DFT results

CN (#58) / DFT (r2SCAN) / G-modulus 350 GPa / E-modulus 794 GPa / Poisson's ratio ν 0.13 / crystal density 3.51 g cm⁻³ / bulk modulus 346 GPa / A^U 0.68; vs observed: bulk modulus = 365 GPa (single crystal, single-crystal XRD on decompression)
Th$_{2}$AsI$_{2}$ (#164) / r2SCAN+rVV10 / As quadrupolar coupling constant C$_{Q}$ (absolute value) 22.4 MHz / maximum arsenic nuclear quadrupole resonance (NQR) frequency 11.2 MHz / electric field gradient (EFG) V$_{zz}$ at iodine nuclei 3.32 ×10²¹ V/m² / iodine electric field gradient (EFG) asymmetry parameter 0.00 / I quadrupolar coupling constant C$_{Q}$ (absolute value) 55.3 MHz / maximum iodine nuclear quadrupole resonance (NQR) frequency 16.6 MHz
CuIn$_{2}$ (#140), in the AuIn$_{2}$ lattice / DFT (r2SCAN) (remark: without LO-TO splitting) / top zone-centre optical mode 117 cm-1
KRhS$_{2}$ (#164) / DFT (PBEsol) (remark: without LO-TO splitting) / top zone-centre optical mode 325 cm-1
VWC (P3m1) / DFT (r2SCAN) / product of resistivity and electron mean free path along the least favourable axis 10.0 ×10⁻¹⁶ Ω m²
non-crystalline HfO$_{2}$, substitutional Y impurity at the Hf site, avg. over sites / DFT (r2SCAN) (remark: the same calculation in HSE06 failed its lab check; a learned potential made the glass) / ε(0/1−) − E$_{v}$ 0.27 eV
ScCu4As2 (P42/mnm) / MACE-MPA-0 (machine-learned potential) / ΔH$_{f}$ -0.35 eV atom⁻¹
SrSc(BO3)2 (R-3) / DFT (r2SCAN) / spectral reflectance R(λ) at 450 nm 5 % / spectral reflectance R(λ) at 550 nm 2 % / spectral reflectance R(λ) at 633 nm 5 % / spectral reflectance R(λ) at 650 nm 5 %
Ba$_{2}$CdTeO$_{6}$ (#148) / DFT (r2SCAN) / density of states effective mass for electrons 0.28 m_e / effective density of states at the conduction band edge at 300 K 3.7e+18 per cm³ / energy distance from the lowest conduction band to the next 3.62 eV / valence-band hole effective mass 2.7 m_e / hole DOS effective mass 8.7 m_e / VB effective density of states at 300 K 6.5e+20 per cm³
SrNiZnGe$_{2}$ (#107) / BEEF-vdW / DOS near E$_{F}$ (about ±0.2 eV) 0.483 states/eV per atom
LaAu$_{3}$In$_{4}$ (#123) / DFT (r2SCAN) / electron occupation of the 5s subshell per indium atom 1.2 / centroid of the occupied In 5s PDOS (E$_{F}$ = 0) -5.77 eV / electron occupation of the 5p subshell per indium atom 2.1 / centroid of the occupied In 5p PDOS (E$_{F}$ = 0) -3.43 eV
Zr$_{2}$NbGa$_{2}$ (#127) / DFT (r2SCAN) (remark: metallic, and in good metals electrons carry most of the heat) / Pugh's ductility index (B/G) 1.52 / speed of longitudinal sound waves 5.73 km/s / S-wave velocity V$_{S}$ 3.39 km/s / average sound velocity 3.76 km/s / Debye temperature θ$_{D}$ 420 K / κ$_{min}$ 0.98 W/mK
NaBaNdSi$_{3}$O$_{9}$ (#19) / DFT (r2SCAN) (remark: 4f levels left out) / convex hull distance ΔE$_{hull}$ 0.0 meV/atom / crystal density 4.29 g cm⁻³
TaMnPd14 (P4/mmm) / DFT (r2SCAN) / mean Bader atomic volume of tantalum 12.5 Å3 / mean Bader atomic volume of manganese 10.6 Å3 / mean Bader atomic volume of palladium 15.5 Å3
alpha-lithium orthoborate, substitutional Zn impurity at the Li site, Wyckoff 4e, x = 0.22, y = 0.02, z = 0.89 / r2SCAN with HSE06 band edges / ZPL energy for hole capture by the -1 charge state 4.99 eV / lattice reorganization energy λ (h⁺ capture, initial q = -1) 1.57 eV / ⟨ħω⟩ (h⁺ capture, initial q = -1) 78 meV / lower limit of the Huang-Rhys parameter for hole capture at q = -1 20.2 / classical barrier height E$_{b}$ for nonradiative h⁺ capture at q = -1 1.85 eV / peak emission energy E$_{em}$ for hole capture at charge -1 (if radiative) 3.42 eV
ZnSc4As4S (R3m) / AM05 / electron effective mass 4.20 m_e
SnVPt2Se8 (P2/m) / DFT (PBEsol) / DOS near E$_{F}$ (about ±0.4 eV) 0.360 states/eV per atom / DOS spin polarization near E$_{F}$ 46.98 % / maximum local spin moment 1.767 μB
ScHfGa4 (Immm) / DFT (r2SCAN) / product of resistivity and electron mean free path along the least favourable axis 30.7 ×10⁻¹⁶ Ω m²
In3BN4 (P-43m) / DFT (r2SCAN) / lowest zone-centre optic mode frequency (negative when imaginary) 124.3 cm-1
Ag2Cu2AlInGa2Se4Te4 (C2), -1% biaxial strain in the (100) plane / DFT (PBEsol) / V/N 25.9 A^3/atom
TiIrPtZn (#216), 193Ir Mössbauer spectrum / DFT (r2SCAN) / isomeric shift of iridium referred to Ir metal 0.38 mm/s / Mössbauer quadrupole splitting of iridium 0.00 mm/s
PbAcO$_{2}$I (#11) / r2SCAN+rVV10 / mean Bader atomic volume of lead 27.0 Å3 / mean Bader atomic volume of actinium 24.5 Å3 / mean Bader atomic volume of oxygen 15.8 Å3 / mean Bader atomic volume of iodine 51.1 Å3
beta-gallium oxide, substitutional Pb impurity at the Ga site, 4i position, fractional coordinates 0.34, 0, 0.19 / DD-RSH-CAM (remark: further charges may be stable) / ε(1+/1−) − E$_{v}$ 4.53 eV / E$_{c}$ − ε(1+/1−) 1.20 eV
CrAs$_{4}$ (#15) / DFT (r2SCAN) / ΔH$_{f}$ -0.11 eV atom⁻¹